compound & space group & system & theory & remark & result & expt. \\
\hline
Sc3Cu2Ge4 & C2/m & - & r2SCAN & - & stiffness coefficient c44 54.0 GPa; stiffness coefficient c55 46.5 GPa; stiffness coefficient c66 79.6 GPa; stiffness coefficient c15 -7.4 GPa; stiffness coefficient c25 11.8 GPa; stiffness coefficient c35 -16.8 GPa & - \\
β-Al0.5Ga1.5O3/β-Al1.25Ga0.75O3 heterostructure, (001) orientation, at the in-plane lattice constant of β-Al0.75Ga1.25O3 & - & - & a dielectric-dependent hybrid with spin–orbit coupling & - & conduction band discontinuity ΔE_c (positive if higher in β-Al1.25Ga0.75O3) 0.775 eV; computed E_g(β-Al0.5Ga1.5O3) 5.611 eV; computed E_g(β-Al1.25Ga0.75O3) 6.570 eV & - \\
TlNi3ScHf3Te8 & P3m1 & temperature: 300 & Boltzmann equation in the hybrid HSE06 & - & κ_l,avg (HSE06, T = 300 K) 0.72 W/(m K); lattice thermal conductivity along the least conductive direction at room temperature (BTE, HSE06) 0.10 W/(m K); max/min LTC anisotropy at room temperature (DFT-HSE06 + BTE) 10.09; mean ratio of phonon linewidth to phonon frequency at room temperature from the Boltzmann equation with HSE06 force constants 2.59 %; relative coherence contribution to the lattice thermal conductivity at room temperature (BTE, HSE06) 14.17 % & - \\
Ag3Al7 & P-1 & - & r2SCAN & - & color coordinate L* 91; a* coordinate in CIELAB color space 0.00; CIELAB b* 1; C*_ab 1 & - \\
La6Sc2SO & Fm-3m & - & PBEsol & - & incompressibility 56 GPa & - \\
CaAgAs & P-62m & - & r2SCAN & - & bulk modulus divided by modulus of rigidity 1.64; longitudinal wave velocity 4.57 km/s; transverse elastic wave velocity v_t 2.65 km/s; average sound velocity 2.94 km/s; Debye characteristic temperature 316 K; minimum lattice thermal conductivity 0.71 W/(m K) & Debye temperature = 278 K (single crystal, calorimetric, low-temperature Cp/T fit with T^3 and T^5 terms) \\
C2H4N2O2 & P2_1/c & pressure: 6 GPa & HLE17 & - & effective mass of electrons 1.58 m0 & - \\
ScHf2N2 & Immm & - & r2SCAN & - & absorption cross section per unit volume of a small sphere in water from 400 to 700 nm 18 μm²/μm³; absorption cross section per unit volume of a small sphere in water from 700 to 1350 nm 9.1 μm²/μm³ & - \\
V6RhPt & Pm-3 & Ir_Rh, site fraction 1/4 & r2SCAN & - & substitution energy E_sub -0.79 eV & - \\
Cs3Cu2MnBr8 & P-3m1 & - & HSE06 & - & computed band gap in one spin channel 4.32 eV & - \\
HoAsO4 & I41/amd & As vacancy, in the growth that favours it most & r2SCAN with HSE06 band edges & - & formation energy in the -4 charge state with the Fermi level at the valence band maximum 22.83 eV; formation energy in the -5 charge state with the Fermi level at the valence band maximum 27.51 eV & - \\
Zr6RhGe2 & P-62m & - & r2SCAN & - & zirconium 4d density of states at the Fermi energy per eV per zirconium atom 1.31; rhodium 4d density of states at the Fermi energy per eV per rhodium atom 0.52; germanium 4s density of states at the Fermi energy per eV per germanium atom 0.014; germanium 4p density of states at the Fermi energy per eV per germanium atom 0.33 & - \\
Y6Ni2In & Immm & - & r2SCAN & - & incompressibility 59 GPa & - \\
GaN channel with an a-In2O3 dielectric & - & - & r2SCAN with hybrid band edges & a learned potential made the glass; this method failed a lab check: barrier for electrons & ΔE_c (In2O3 relative to GaN) -1.885 eV & In2O3 on GaN: Schottky barrier for electrons = 0.67 eV (298 K, Sn-doped In2O3 (ITO) contact, deposited at 1 sccm oxygen, ideality factor 1.75, I-V) \\
La4BiAs2 & P2_1/m & Pb_As, site fraction 1/8 & r2SCAN & - & substitution energy E_sub 2.31 eV & - \\
CmMnPO & P4/nmm & - & r2SCAN & - & main component V_zz of the EFG tensor at O 0.62 ×10²¹ V/m²; O quadrupolar asymmetry parameter η_Q 0.13; unsigned quadrupole coupling constant (QCC) of O 0.385 MHz; max. NQR freq. (O) 0.115 MHz & - \\